Calculated properties

When MgGaAs (space group Cmcm) is calculated with DFT (r2SCAN), the elastic constant (C11) is 129 GPa, the elastic constant (C12) is 33.0 GPa, the elastic constant (C13) is 19.2 GPa, the elastic constant (C22) is 91.8 GPa, the elastic constant (C23) is 64.3 GPa and the elastic constant (C33) is 120 GPa.
We ran DFT (r2SCAN) on InAuAg (space group I4mm, no. 107) and found that its states at the Fermi level is 0.28 per eV per atom.
We ran G₀W₀@r2SCAN on AlGe (space group P6_3/mmc, no. 194) and found that its lifetime of electrons at 2 eV by G0W0 is 6.5 fs, its inelastic mean free path of electrons at 2 eV by G0W0 is 5.4 nm, its inelastic mean free path of electrons at 5 eV by G0W0 is 2.2 nm, its lifetime of holes at 2 eV by G0W0 is 3.8 fs and its inelastic mean free path of holes at 2 eV by G0W0 is 3.23 nm.
When Mg4CdS4Se (space group I-4m2, no. 119) is calculated with r2SCAN+D4, the calculated band gap is 3.19 eV.
We ran PBEsol0 on MgLa2SiO6 (space group R-3) and found that its calculated band gap is 6.28 eV.
We ran r2SCAN+SOC on p-type carriers in WTl2O4 (space group P-3m1, no. 164) and found that its Seebeck coefficient at 900 K (doping 1e+18 per cm³) is 763 μV/K, its Seebeck coefficient at 900 K (doping 1e+19 per cm³) is 565 μV/K, its Seebeck coefficient at 900 K (doping 1e+20 per cm³) is 366 μV/K and its Seebeck coefficient at 900 K (doping 1e+21 per cm³) is 162 μV/K.
We ran MACE-MPA-0+D3(BJ) (machine-learned potential) on LuAlCl6 (space group C2) and found that its lowest optical phonon at the zone centre (negative if imaginary) is 55.88 cm⁻¹.
We ran DFT (r2SCAN) on LaNb3O6 (space group P6322) and found that its static dielectric constant is 13.9.
We ran WC on CoPt3Ni4 (space group P4/mmm) (remark: doubtful: it includes the strain energy of another functional's geometry) and found that its formation energy is -0.03 eV/atom.
We ran DFT (r2SCAN) on In2Sc2Ca (space group P4/mbm, no. 127) and found that its net magnetic moment is 0.00 μB/atom.
We ran r2SCAN+rVV10 on TeI4 (space group P-1) and found that its nearest neighbours (Te–I) is 2.76 Å.
When Zr2Se3 (space group Cc, no. 9) is calculated with DFT (r2SCAN), the elastic constant (C44) is 51.0 GPa, the elastic constant (C55) is 51.3 GPa, the elastic constant (C66) is 42.1 GPa, the elastic constant (C15) is -1.1 GPa, the elastic constant (C25) is -1.2 GPa and the elastic constant (C35) is -1.6 GPa.
We ran r2SCAN+rVV10 and r2SCAN on La2CaTe4 (space group I-42d, no. 122) and found that its electron Frohlich coupling is 1.03, its electron polaron binding is 21 meV, its electron polaron mass is 0.58 m_e and its mean longitudinal polar phonon is 20 meV.
When FeCo2 (space group C2/c, no. 15) (uniaxially strained by +2.4% along [010]) is calculated with vdW-DF2, the net magnetic moment is 1.88 μB/atom.
When ScSe2 (space group C2/m, no. 12) is calculated with DFT (r2SCAN), the rms displacement along one axis at 0 K (Sc) is 0.049 Å and the rms displacement along one axis at 0 K (Se) is 0.044 Å.
When CeSrRb2Te4 (space group P2/m, no. 10) is calculated with r2SCAN+rVV10, the electron density of states mass is 25 m_e, the effective density of conduction states at 300 K is 3.2e+21 per cm³, the distance to the next conduction band is 0.01 eV, the hole mass is 1.1 m_e, the hole density of states mass is 1.9 m_e and the effective density of valence states at 300 K is 6.7e+19 per cm³.
When V-terminated aluminium diboride-structured VB2 (0001) covered by Sb (0001) is calculated with r2SCAN+rVV10, the work of separation is 2.74 J/m², the work of adhesion (at most twice the metal's surface energy) is 0.60 J/m², the contact angle is 0 degrees and the spacing is 2.12 Å.
When a substitutional chlorine impurity at the sulfur site (Cl(S)) in WS2 (space group P-6m2, no. 187) (2h position, fractional coordinates 1/3, 2/3, 0.08, in the growth environment where the defect forms most easily) is calculated with r2SCAN+rVV10 with HSE06 band edges, the formation energy with Fermi level at valence band top (charge +1) is 0.45 eV, the formation energy with Fermi level at valence band top (charge 0) is 1.60 eV and the formation energy with Fermi level at valence band top (charge -1) is 3.18 eV.
We ran DFT (r2SCAN) on SnInY4N (space group Cmcm, no. 63) and found that its interband ε2 (3 eV) is 8.6 and its interband ε2 (5 eV) is 7.9.
When the (1 0 0) facet of HgCd4SeTe4 (space group Imm2, no. 44) (thickness t = 9.1 Å) is calculated with DFT (r2SCAN), the calculated band gap is 1.59 eV.
When UAuCsS3 (space group Cmcm, no. 63) is calculated with r2SCAN+rVV10, the calculated band gap is 0.48 eV.
When TaSc6SbO2 (space group Fm-3m, no. 225) is calculated with hybrid DFT (HSE06), the calculated band gap is 0.00 eV.
We ran Boltzmann equation in PET-OMat, on a structure that the potential relaxed and DFT didn't on Ni3NaK2O6 (space group P-1, no. 2) (temperature: 300) and found that its mean lattice thermal conductivity at 300 K by the Boltzmann equation in a learned potential is 2.38 W/(m K), its mean lattice thermal conductivity with one isotope of each element at 300 K by the Boltzmann equation in a learned potential is 2.40 W/(m K), its mean width of the phonons, as a share of their frequency, at 300 K by the Boltzmann equation in a learned potential is 2.80 %, its share of the lattice thermal conductivity that is tunnelling between modes at 300 K by the Boltzmann equation in a learned potential is 26.00 %, its share of the heat-carrying phonons' scattering that is by four-phonon collisions at 300 K by the Boltzmann equation in a learned potential is 12.0 % and its free path beyond which half of the heat is carried at 300 K by the Boltzmann equation in a learned potential is 5.9 nm.
We ran DFT-LDA on SnPdY2 (space group Amm2, no. 38) and found that its formation energy is -0.83 eV/atom.
When LuPu2O4 (space group Fd-3m) is calculated with r2SCAN+U, the permittivity at 633 nm (ε1) is 3.5 and the permittivity at 633 nm (ε2) is 3.5.
We ran r2SCAN with HSE06 band edges on a substitutional lithium impurity at the zinc site (Li(Zn)) in clinopyroxene ZnSiO3 (4e site at (0, 0.77, 0.25), most favorable growth conditions for the defect) (remark: further charges may be stable) and found that its formation energy with Fermi level in mid gap is 0.26 eV.
When CuO (space group P42/m) is calculated with hybrid DFT (HSE06), the volume is 10.1 Å³/atom. Measurements on CuO (C2/c) find a volume of 10.11 Å³/atom (diffraction).
When La2Si2O7 (space group P1, no. 1) is calculated with DFT (r2SCAN), the bulk over shear modulus is 2.31, the longitudinal sound speed is 6.31 km/s, the transverse sound speed is 3.31 km/s, the mean sound speed is 3.70 km/s, the Debye temperature is 464 K and the minimum lattice thermal conductivity is 1.3 W/(m K).
When Be4CsSb3 (space group P4/mmm, no. 123) is calculated with MACE-MPA-0 (machine-learned potential), the formation energy is 0.07 eV/atom.
We ran DFT (r2SCAN) on AuNaS4O14 (space group P2_1/c, no. 14) and found that its energy above hull is 0.0 meV/atom, its cohesive energy is 4.05 eV/atom, its density is 3.22 g/cm³ and its formation energy with spin-orbit coupling is -1.249 eV/atom.
When the (110) surface of Ca5Pd2In (space group I4/mcm) (ending in Pd over 2 Ca and, on the other side, ending in Ca4Pd2 over Pd) is calculated with DFT (r2SCAN), the mean surface energy is 0.84 J/m² and the mean tensile surface stress averaged over directions is 0.0 N/m.
When BaIrPdO6 (space group P312) (-1.6% biaxial strain in the (0001) plane) is calculated with DFT (r2SCAN), the lowest optical phonon at the zone centre (negative if imaginary) is 87.05 cm⁻¹.